compound	symmetry	system	method	remark	result	experimental value
mercuric oxide	I4/m, #87	-	rVV10	-	computed direct gap E_g,dir 1.129 eV	-
NBrCl	P-1, #2	ε_biax = +2.4% in the (100) plane	ωB97X	-	computed direct gap E_g,dir 8.197 eV	-
C6H2F4O2	P21/c, #14	pressurized to 1 GPa	r2SCAN+D3(BJ)	-	computed direct gap E_g,dir 3.345 eV	-
C14H4Se12	P-1, #2	-	evGW0@PBEsol	-	computed direct gap E_g,dir 2.293 eV	-
C19H14F6N2	P-1, #2	pressurized to 1.5 GPa	rVV10	doubtful: the cell isn't fully relaxed	computed direct gap E_g,dir 1.574 eV	-
BaSrCaSeO6	F-43m, #216	-	HSE06 hybrid DFT	-	computed direct gap E_g,dir 4.623 eV	-
Lu2CrO6	I-42m, #121	[110], [001] shear strain component = +3%	DSH	-	computed direct gap E_g,dir 5.103 eV	-
RbRhS2	R-3m, #166	-	HSE06 hybrid DFT	-	computed direct gap E_g,dir 2.421 eV	-
Li4AgCl5	R3m, #160	under uniaxial strain of -1% in the [1-100] direction	DFT (PBEsol)	-	computed direct gap E_g,dir 2.658 eV	-
LiTlCl4	C2/m, #12	atomically thin sheet, layer number N = 1	HSE06+D3	-	computed direct gap E_g,dir 3.678 eV	-
GeSi7	Cm, #8	ε_biax = -0.8% in the (001) plane	GLLB-SC	-	computed direct gap E_g,dir 1.308 eV	-
Cd2Hg3S3Se2	Imm2	-1.2% biaxial strain in the (001) plane	HSE12s	-	computed direct gap E_g,dir 0.805 eV; E(ε) − E(0) 1.225 meV atom⁻¹; mean in-plane stress σ_∥ (positive = tensile) -0.606 GPa	-
SbSe	C2/m, #12	atomically thin sheet, 3 monolayers	HSE06+D3(BJ)	doubtful	computed direct gap E_g,dir 0.205 eV	-
K3GaP2	C2/c, #15	-	r2SCAN meta-GGA	-	computed direct gap E_g,dir 1.835 eV	-
calcium ferrite-type strontium indate	-	ε_biax = -0.8% in the (001) plane	PBE0	-	computed direct gap E_g,dir 4.333 eV	unstrained SrIn2O4 (tunnel structure, Pnma): band gap 3.6 eV
Hf4Pt4TlInSb2	I-4, #82	-	HSE06 hybrid DFT	-	computed direct gap E_g,dir 1.179 eV; median optical transition energy E_med 3.992 eV	-
InGa3AsP3	Amm2, #38	-	MN15	-	computed direct gap E_g,dir 2.997 eV	-
Cs2CdTiO4	I-4, #82	-	HSE06 hybrid DFT	-	computed direct gap E_g,dir 4.895 eV; isotropic shear modulus μ (Hill approximation) 12.72 GPa; Hill-averaged Young's modulus 34.97 GPa; stiffness matrix element C11 90.30 GPa; stiffness matrix element C12 25.29 GPa; stiffness matrix element C13 42.41 GPa	-
1T-platinum disulfide	-	[11-20], [0001] shear strain component = +4.5%	DD-r2SCANH	-	computed direct gap E_g,dir 1.325 eV	-
Na2Ag2TiSe4	C222, #21	-	DD-r2SCANH+SOC	-	computed direct gap E_g,dir 2.576 eV	-
Ta2MoO8	Cmm2, #35	under biaxial strain of +2.4% in the (100) plane, other dimensions fixed	PBE0@PBE	-	computed direct gap E_g,dir 3.811 eV	-
moganite (silica)	C2/c, #15	ε_biax = +1.5% in the (010) plane	r2SCAN meta-GGA	-	computed direct gap E_g,dir 6.663 eV	unstrained SiO2 (P42/mnm): optical gap 8.75 eV (single crystal, 290 K, optical absorption threshold)
Cd4HgS4Se	R3m, #160	(11-20) surface plane, slab thickness = 4.2 Å	HISS+SOC	-	computed direct gap E_g,dir 3.114 eV	-
Y2ScInN4	Cmmm	+2.4% biaxial strain in the (001) plane, other dimensions held	PBE0	-	computed direct gap E_g,dir 2.494 eV	-
CdH12TeO9	R3, #146	pressurized to 4.5 GPa	DSH	-	computed direct gap E_g,dir 7.785 eV	-
2H-tungsten diselenide	-	-	r2SCAN+rVV10	-	computed direct gap E_g,dir 1.610 eV	smallest direct gap 1.73 eV (2H)
zirconium disulfide	P63mc, #186	ε_biax = -4.5% in the (0001) plane	RS-DDH	-	computed direct gap E_g,dir 2.040 eV	-
lithium iodide	P-3m1, #164	under uniaxial strain of -0.5% in the [1-100] direction	DFT-LDA	-	computed direct gap E_g,dir 3.938 eV	unstrained LiI (NaCl structure, Fm-3m): band gap 6.1 eV
Ga4As3F3	Cm, #8	-	GLLB-SC	-	computed direct gap E_g,dir 1.571 eV	-
InAl2P2Sb	P3m1, #156	ε_biax = +3.6% in the (0001) plane	LAK	-	computed direct gap E_g,dir 0.280 eV	-
NaCdP	P63/mmc	-	DFT (PBEsol)	-	computed direct gap E_g,dir 0.273 eV	-
ScCsSe2O8	P-3m1, #164	-	DFT (PBEsol)	-	computed direct gap E_g,dir 3.581 eV	-